First-principles data

- RbBeGaBr4 [P21/m]: r²SCAN+rVV10 volume per atom 29.2 A^3/atom
- In$_{4}$BiSb$_{3}$ [P$\bar{4}$3m, #215], +1.6% uniaxial deformation along [001]: r2SCAN volume per atom 36.2 A^3/atom
- Ag$_{5}$Au$_{2}$Al [Pbam, #55]: r2SCAN volume per atom 17.0 A^3/atom
- Zn$_{3}$(AsO$_{4}$)$_{2}$ [P2$_{1}$/c, #14]: r2SCAN volume per atom 12.3 A^3/atom [experimental value: volume 11.87 Å³/atom (diffraction)]
- Ca4Mn3Zn [Pmm2], at 1.5 GPa: PBEsol volume per atom 23.9 A^3/atom
- Ta$_{2}$Fe$_{3}$Ni [R$\bar{3}$m, #166]: PBEsol volume per atom 12.5 A^3/atom
- Na$_{2}$LiMoO$_{3}$F$_{3}$ [R3, #146]: PBEsol volume per atom 12.3 A^3/atom
- La3Cu2Sn4 [C2/m], -2% biaxial strain in the (100) plane: HSE06 volume per atom 25.9 A^3/atom
- Pt$_{3}$Mg$_{2}$Cu [P$\bar{3}$m1, #164]: OFR2 volume per atom 14.9 A^3/atom
- C$_{11}$H$_{14}$N$_{4}$O$_{9}$Zn [P$\bar{1}$, #2]: r²SCAN+rVV10 volume per atom 9.5 A^3/atom
- Cu$_{2}$GaAlSe$_{4}$ [I$\bar{4}$, #82]: rMS-RPBEl volume per atom 22.2 A^3/atom
- Ca0.875Sr0.125SiO3 [P-1], random alloy: r2SCAN volume per atom 12.7 A^3/atom
- KLaO$_{2}$ [P6$_{3}$/mmc, #194], external pressure of 10 GPa: PBEsol volume per atom 16.3 A^3/atom [experimental value: KLaO2 (R-3m) at ambient pressure: volume 18.49 Å³/atom (diffraction)]
- Mg$_{4}$NbS$_{5}$ [I4/m, #87]: HSE06 volume per atom 17.1 A^3/atom
- AuGaSe$_{2}$ [P4$_{2}$/m, #84]: r²SCAN+rVV10 volume per atom 28.5 A^3/atom
- Ir$_{2}$O$_{3}$ [Pm, #6]: r2SCAN volume per atom 11.1 A^3/atom
- TiCr$_{2}$Pt$_{9}$ [P4/mmm, #123]: r2SCAN volume per atom 14.9 A^3/atom
- La$_{3}$Ni$_{2}$Si$_{2}$N$_{3}$ [I4/mmm, #139]: r2SCAN volume per atom 15.9 A^3/atom
- NiAgCuAl [Pmmm, #47], +1% biaxial strain parallel to (001): PET-MAD-S 1.6 (machine-learned potential) volume per atom 13.3 A^3/atom
- KNaLi$_{2}$S$_{2}$ [P4mm, #99]: r2SCAN volume per atom 19.8 A^3/atom
- LaY2SnC [P4/mmm]: r2SCAN volume per atom 25.2 A^3/atom
- Be2Pd3Pr [Pnma, #62]: r2SCAN volume per atom 15.8 A^3/atom
- Ti3NbC2N2 [Cmmm]: r²SCAN+SOC volume per atom 10.1 A^3/atom
- quadruple perovskite PrCu3Fe4O12: r²SCAN+U volume per atom 10.2 A^3/atom [experimental value: volume 10.15 Å³/atom (300 K, diffraction)]